First-principles data

| crystal | space group | case | functional | remark | result | experiment |
|---|---|---|---|---|---|---|
| Ag₅F | Cm | - | DFT (r2SCAN) | - | E_hull 91 meV atom⁻¹; cohesive energy 2.87 eV per atom; density of states at the Fermi level 0.23 per eV per atom; bare electronic specific heat coefficient γ 3.18 mJ/(mol K²); mass density 9.41 g/cm3 | - |
| hexagonal PdTe | - | - | PBEsol+DMFT | - | γ_el 2.524 mJ/(mol K²) | Sommerfeld coefficient = 6.3 mJ/(mol K²) (below 10 K, from the heat capacity, on a polycrystal) |
| Ta2NbRu | Fm-3m | - | PBEsol+DMFT | - | γ_el 6.604 mJ/(mol K²) | - |
| Y4NbV3Si4 | I-42m | - | PBEsol+DMFT | - | γ_el 44.96 mJ/(mol K²) | - |
| β-Ti(H₂PO₄)(PO₄) | - | - | r2SCAN+rVV10 | - | C_V,m at 50 K 27 J/(mol K); C_V,m at 100 K 72 J/(mol K); C_V,m at 200 K 142 J/(mol K); C_V,m at 298 K 188 J/(mol K); C_V,m at 600 K 260 J/(mol K); C_V,m at 1000 K 290 J/(mol K) | - |
| Nb₁₄RhIr | Cmmm | - | DFT (r2SCAN) | - | E_hull 28 meV atom⁻¹; cohesive energy 6.60 eV per atom; density of states at the Fermi level 0.85 per eV per atom; bare electronic specific heat coefficient γ 31.8 mJ/(mol K²); mass density 9.51 g/cm3; SOC-corrected formation energy -0.184 eV per atom | - |
| NiRh₆Zn | C2/m | - | DFT (r2SCAN) | - | E_hull 22 meV atom⁻¹; cohesive energy 4.93 eV per atom; density of states at the Fermi level 0.86 per eV per atom; bare electronic specific heat coefficient γ 16.24 mJ/(mol K²); mass density 11.55 g/cm3 | - |
| YPt₉Sn₂ | P4/mmm | - | DFT (r2SCAN) | - | E_hull 2 meV atom⁻¹; cohesive energy 5.76 eV per atom; density of states at the Fermi level 0.47 per eV per atom; bare electronic specific heat coefficient γ 13.3 mJ/(mol K²); mass density 17.36 g/cm3; SOC-corrected formation energy -0.570 eV per atom | - |
| Zn(HSO₄)₂ | P2₁/c | - | DFT (r2SCAN) | - | C_V,m at 50 K 40 J/(mol K); C_V,m at 100 K 87 J/(mol K); C_V,m at 200 K 147 J/(mol K); C_V,m at 298 K 188 J/(mol K); C_V,m at 600 K 256 J/(mol K); C_V,m at 1000 K 289 J/(mol K) | - |
| Ca₃BN₃ | P4/mmm | - | DFT (r2SCAN) | - | C_V,m at 50 K 14.7 J/(mol K); C_V,m at 100 K 57.4 J/(mol K); C_V,m at 200 K 109.2 J/(mol K); C_V,m at 298 K 132.3 J/(mol K); C_V,m at 600 K 157.5 J/(mol K); C_V,m at 1000 K 167.3 J/(mol K) | - |
| MgRh₂Sn₄ | R-3m | - | DFT (r2SCAN) | - | E_hull 27 meV atom⁻¹; cohesive energy 4.04 eV per atom; density of states at the Fermi level 0.42 per eV per atom; bare electronic specific heat coefficient γ 6.86 mJ/(mol K²); mass density 7.64 g/cm3; SOC-corrected formation energy -0.374 eV per atom | - |
| Cr₄Rh₄Pt₅ | I4/m | - | DFT (r2SCAN) | - | E_hull 54 meV atom⁻¹; cohesive energy 5.19 eV per atom; density of states at the Fermi level 0.95 per eV per atom; bare electronic specific heat coefficient γ 29.0 mJ/(mol K²); mass density 14.34 g/cm3; SOC-corrected formation energy -0.257 eV per atom | - |
| MgPtAsO₆ | P-31c | - | DFT (r2SCAN) | - | S_vib at 50 K 6.3 J/(mol K); S_vib at 100 K 27.9 J/(mol K); S_vib at 200 K 85.5 J/(mol K); S_vib at 298 K 141.3 J/(mol K); S_vib at 600 K 270.9 J/(mol K); S_vib at 1000 K 378.9 J/(mol K) | - |
| RuPdAl₂ | P4/mmm | - | DFT (r2SCAN) | - | E_hull 0.0 meV atom⁻¹; cohesive energy 5.29 eV per atom; density of states at the Fermi level 0.18 per eV per atom; bare electronic specific heat coefficient γ 1.72 mJ/(mol K²); mass density 8.02 g/cm3 | - |
| Hf₃Ru₂Pd | - | (101)-cut slab, about 12 Å thick ({310} on the underlying cubic axes) | PBEsol+DMFT | - | γ_el 10.104 mJ/(mol K²) | - |
| Ta₃CrAl₂C₂ | P3m1 | +1% biaxial strain in the (0001) plane | PBEsol+DMFT | - | γ_el 8.712 mJ/(mol K²) | - |
| CoSn₂ | I4/mcm | - | DFT (r2SCAN) | - | C_V,m at 50 K 28.2 J/(mol K); C_V,m at 100 K 55.5 J/(mol K); C_V,m at 200 K 69.0 J/(mol K); C_V,m at 298 K 72.3 J/(mol K); C_V,m at 600 K 74.1 J/(mol K); C_V,m at 1000 K 74.7 J/(mol K) | - |
| ScAu₈Zn₂ | C2/m | - | DFT (r2SCAN) | - | E_hull 17 meV atom⁻¹; cohesive energy 3.47 eV per atom; density of states at the Fermi level 0.23 per eV per atom; bare electronic specific heat coefficient γ 5.8 mJ/(mol K²); mass density 15.53 g/cm3; SOC-corrected formation energy -0.356 eV per atom | - |
| LaAg3S3 | R-3 | - | DFT (r2SCAN) | - | C_V,m at 50 K 78.4 J/(mol K); C_V,m at 100 K 125.3 J/(mol K); C_V,m at 200 K 157.5 J/(mol K); C_V,m at 298 K 166.6 J/(mol K); C_V,m at 600 K 172.2 J/(mol K); C_V,m at 1000 K 173.6 J/(mol K) | - |
| Fe₃Al₂Ge₃ | P-1 | - | DFT (r2SCAN) | - | E_hull 111 meV atom⁻¹; cohesive energy 4.14 eV per atom; density of states at the Fermi level 0.08 per eV per atom; bare electronic specific heat coefficient γ 1.60 mJ/(mol K²); mass density 6.78 g/cm3 | - |
| Mn₃O₄ | Pbcm | - | r2SCAN+U | - | S_vib at 50 K 6.3 J/(mol K); S_vib at 100 K 28.7 J/(mol K); S_vib at 200 K 84.7 J/(mol K); S_vib at 298 K 134.4 J/(mol K); S_vib at 600 K 241.5 J/(mol K); S_vib at 1000 K 326.9 J/(mol K) | Mn3O4 (hausmannite, I41/amd): standard entropy = 155.6 J/(mol K) (298 K) |
| Rb₃PS₄ | Pnma | - | r2SCAN+rVV10 | - | C_V,m at 50 K 80.8 J/(mol K); C_V,m at 100 K 127.2 J/(mol K); C_V,m at 200 K 164.8 J/(mol K); C_V,m at 298 K 180.0 J/(mol K); C_V,m at 600 K 193.6 J/(mol K); C_V,m at 1000 K 197.6 J/(mol K) | - |
| Y₈Ga₃Te₄S | R-3m | - | r2SCAN+rVV10 | - | E_hull 45 meV atom⁻¹; cohesive energy 4.92 eV per atom; density of states at the Fermi level 0.42 per eV per atom; bare electronic specific heat coefficient γ 15.7 mJ/(mol K²); mass density 5.66 g/cm3; SOC-corrected formation energy -1.359 eV per atom | - |
| Sr₄Pt₉Al₁₃ | P-6m2 | - | DFT (r2SCAN) | - | E_hull 0.0 meV atom⁻¹; cohesive energy 5.06 eV per atom; density of states at the Fermi level 0.41 per eV per atom; bare electronic specific heat coefficient γ 25.0 mJ/(mol K²); mass density 8.39 g/cm3; SOC-corrected formation energy -1.011 eV per atom | - |
| amorphous Si₀.₉B₀.₁O₀.₁₃₄N₁.₂₁ | - | - | r2SCAN+rVV10 | a learned potential made the glass | vibrational entropy at 300 K 1.179 k_B per atom; energy of zero-point motion 114 meV atom⁻¹ | - |
| Na₂W₂O₇ | Ima2 | - | a learned potential, harmonic, on a structure that the potential relaxed and DFT didn't | - | upper-to-lower edge frequency ratio of the lowest phonon band gap (machine-learning potential, 1 if no gap) 1.29; zero-point vibrational energy (ZPVE) from a machine-learning interatomic potential 66.8 meV atom⁻¹; MLIP vibrational entropy S_vib at 298 K 244 J/(mol K) | Na2W2O7 (Cmce): standard entropy = 254.4 J/(mol K) (298 K) |
| Sr₃Ag₄Si₂ | C2/m | - | DFT (r2SCAN) | - | E_hull 70 meV atom⁻¹; cohesive energy 3.24 eV per atom; density of states at the Fermi level 0.42 per eV per atom; bare electronic specific heat coefficient γ 8.91 mJ/(mol K²); mass density 5.37 g/cm3 | - |
| Pd-doped Cu₉Al₄ (Pd on 11/36 Cu sites) | - | - | DFT (r2SCAN) | it fails the test of stability | (V_compound − V_elements)/V_elements -3.74 %; enthalpy of formation -0.416 eV/atom; energy above the convex hull of competing phases 0.057 eV/atom | - |
| Pt4Co4Ga | I4/mmm | - | PBEsol+DMFT | - | γ_el 215.19 mJ/(mol K²) | - |
| CoNiZn2 | P4/mmm | - | DFT (r2SCAN) | - | E_hull 45 meV atom⁻¹; cohesive energy 3.20 eV per atom; density of states at the Fermi level 0.30 per eV per atom; bare electronic specific heat coefficient γ 2.80 mJ/(mol K²); mass density 8.68 g/cm3 | - |
| YSc₂Ni₂ | Cmc2₁ | - | DFT (r2SCAN) | - | E_hull 74 meV atom⁻¹; cohesive energy 4.59 eV per atom; density of states at the Fermi level 0.94 per eV per atom; bare electronic specific heat coefficient γ 11.10 mJ/(mol K²); mass density 5.01 g/cm3 | - |
| SrCaMg₂ | P4/mmm | - | DFT (r2SCAN) | - | E_hull 38 meV atom⁻¹; cohesive energy 1.89 eV per atom; density of states at the Fermi level 0.86 per eV per atom; bare electronic specific heat coefficient γ 8.08 mJ/(mol K²); mass density 2.14 g/cm3 | - |